DFT results

Q: What does DFT-r2SCAN give for V2CoIr5 (Pbam)?
A: The modulus of the cobalt nuclear quadrupole coupling e²Qq/h is 15.4 MHz and the max. NQR freq. (Co) is 3.29 MHz.

Task: estimate the DFT-r2SCAN result for YPtP (P6_3/mmc).
Answer: ħω_p (intraband, unscreened) 3.47 eV, minimum unscreened ħω_p over polarizations 3.37 eV, lowest plasmon energy 16.64 eV, solar absorptance of an opaque sample 55 %, luminous transmittance of a 10 nm thick film 37 % and spectral width of the indefinite-permittivity range 0.00 eV

Task: estimate the HSE06 with spin–orbit coupling result for hole carriers in PtGe2Te2Se2 (C2/m).
Answer: S (900 K, doping 1e+18 cm⁻³) -15 μV K⁻¹, S (900 K, doping 1e+19 cm⁻³) 212 μV K⁻¹, S (900 K, doping 1e+20 cm⁻³) 250 μV K⁻¹ and S (900 K, doping 1e+21 cm⁻³) 88 μV K⁻¹

Task: estimate the DFT-r2SCAN result for BaRuVO6 (P312) (remark: has imaginary modes; without LO-TO splitting).
Answer: top zone-centre optical mode 695 cm⁻¹

Task: estimate the DFT-HSE06 result for C14H11DyN2O11 (P-1) (remark: 4f levels left out).
Answer: computed band gap 3.84 eV

Q: What does DFT-r2SCAN give for the (001) surface of ZrCrSi (Pnma) (ending in Zr over Si)?
A: The work function φ is 3.79 eV.

Task: estimate the r2SCAN+rVV10 result for AgGaTe2 (I-42d).
Answer: shear modulus G 17.5 GPa, Young's modulus E 46.9 GPa, Poisson coefficient 0.34, theoretical density 5.96 g/cc, bulk modulus B 49.4 GPa and elastic anisotropy (universal index) 0.81
As measured, it has a density of 6.05 g/cm³ (chalcopyrite, X-ray) and a bulk modulus of 41.21 GPa (powder).

Task: estimate the DFT-r2SCAN result for Mo2CrB2 (Immm).
Answer: average Bader charge of Mo 0.67 e, average Bader charge of Cr 0.53 e and average Bader charge of B -0.94 e

Q: What does DFT-HSE06 give for Cu2HgGeTe2SSe (Cm) (-2.4% [001] uniaxial strain)?
A: The volume is 25.0 A^3/atom.

Task: estimate the r2SCAN+rVV10 result for VSb2Se7 (C2/m).
Answer: volume 24.0 A^3/atom

Task: estimate the r2SCAN+rVV10 result for the (1 0 0) surface of BaPd2Bi2 (P2_1/m) (outermost layer Bi, subsurface BaPdBi).
Answer: E_surf 0.79 J m⁻²

Q: What does DFT-r2SCAN give for Co2NiAl9 (Immm)?
A: The ⟨V_Bader⟩(Co) is 29.2 Å³, the ⟨V_Bader⟩(Ni) is 31.4 Å³ and the ⟨V_Bader⟩(Al) is 9.0 Å³.

Task: estimate the DFT-r2SCAN result for YBi2O4I (P4/mmm) (at a temperature of 300 K).
Answer: median group velocity v_g of the heat carriers in the most thermally resistive direction 1.3 km s⁻¹ and median τ_ph (heat carriers, lowest-κ direction) 35 ps

Q: What does PET-OMAD-S (machine-learned potential) give for Cd3Zn3S5Se (P3m1)?
A: The lowest zone-center optical phonon frequency (negative if imaginary) is 27.64 cm⁻¹.

Q: What does DFT-PBEsol give for Be3HgS4 (P-43m)?
A: The electron effective mass is 0.21 m0.

Q: What does r2SCAN shifted to the HSE06 gap give for Na2ZrPoO6 (R-3)?
A: The ordinary index n_o at 589 nm (E ⊥ c) is 2.17 and the refractive index along the c axis at 589 nm is 2.19.

Task: estimate the r2SCAN+rVV10 result for P63/mmc MoSe2(0001) on Pm-3m CsPbCl3(100).
Answer: work per unit area to separate the interface into two free surfaces 0.288 J m⁻², shortest nearest-neighbor distance across the interface 3.46 Å and interfacial dipole -0.0778 eV

Task: estimate the DFT-r2SCAN result for Mo2N (dimolybdenum nitride) (R-3m).
Answer: Fermi-level density of states 0.53 per eV per atom

Task: estimate the r2SCAN+rVV10 and r2SCAN result for KF·4H2O (P21/c).
Answer: frequency of the strongest IR mode 3465 cm⁻¹, absolute infrared intensity of the most intense band 1448 km/mol, total intensity of the IR-active modes 9897 km/mol and highest polar LO phonon frequency 3683 cm⁻¹

Q: What does DFT-r2SCAN give for the (10-10) surface of Cu2Al3 (P-3m1) (outermost layer CuAl, subsurface CuAl)?
A: The work function φ is 4.36 eV.

Q: What does DFT-r2SCAN give for SrAu6In2Al2 (C2/m)?
A: The average Bader charge of Sr is 1.46 e, the average Bader charge of Au is -1.01 e, the average Bader charge of In is 0.57 e and the average Bader charge of Al is 1.74 e.

Task: estimate the DFT-r2SCAN result for Ca8Au2In (C2/m).
Answer: worst-axis ρ_0λ 37.1 ×10⁻¹⁶ Ω m²

Q: What does DFT-r2SCAN give for Sr7Zr(BO3)6 (R-3)?
A: The B_0 is 44 GPa.

Task: estimate the DFT-HSE06 result for Ag2SnGeBr6 (R3) (-4.5% [0001] uniaxial strain) (remark: without LO-TO splitting).
Answer: top zone-centre optical mode 206 cm⁻¹

Task: estimate the DFT-r2SCAN result for YAlSn (Cmcm).
Answer: Drude plasma frequency 3.93 eV, r.m.s. Fermi speed 6.65 ×10⁵ m/s, resistivity–mean free path product (ρλ) 22.5 ×10⁻¹⁶ Ω m², minimum plasma energy ħω_p 3.31 eV, largest intraband plasma frequency 4.27 eV and product of bulk resistivity and mean free path (ρ_0λ) along the optimal axis 18.2 ×10⁻¹⁶ Ω m²

Q: What does r2SCAN+U give for Fe3Al2Si3O12 (Ia-3d)?
A: The B_0 is 180 GPa.
As measured, Fe3Al2Si3O12 (Ia-3d) has a bulk modulus of 178 GPa (almandine, adiabatic).

Task: estimate the DFT-r2SCAN result for Ba2AgIn3Ga4 (P-4m2).
Answer: worst-axis ρ_0λ 39.5 ×10⁻¹⁶ Ω m²

Task: estimate the DFT-r2SCAN result for the (101) surface of Y4HfN5 (I4) (ending in N over Y and N and, on the other side, ending in Y over N, Y, N and Hf).
Answer: average surface energy 2.01 J m⁻² and directionally averaged mean tensile surface stress f 0.3 N/m

Task: estimate the DFT-r2SCAN result for Nb2VAuN (P4/mmm).
Answer: Nb 4d orbital occupancy per atom 4.1, niobium 4d band centre (filled states only, Fermi level at zero) -2.82 eV, V 3d orbital occupancy per atom 3.7, vanadium 3d band centre (filled states only, Fermi level at zero) -2.21 eV, Au 5d orbital occupancy per atom 9.5 and gold 5d band centre (filled states only, Fermi level at zero) -5.46 eV

Task: estimate the r2SCAN+rVV10 result for DyScS3 (Pnma).
Answer: formation energy from the elements -2.33 eV/atom

Q: What does r2SCAN+rVV10 give for Li2Sn3Br8 (C2/m)?
A: The energy separation ΔE to the next valence band is 0.00 eV.

Task: estimate the DFT-r2SCAN result for MgNi3In2 (P6/mmm).
Answer: Fermi-level density of states 0.44 per eV per atom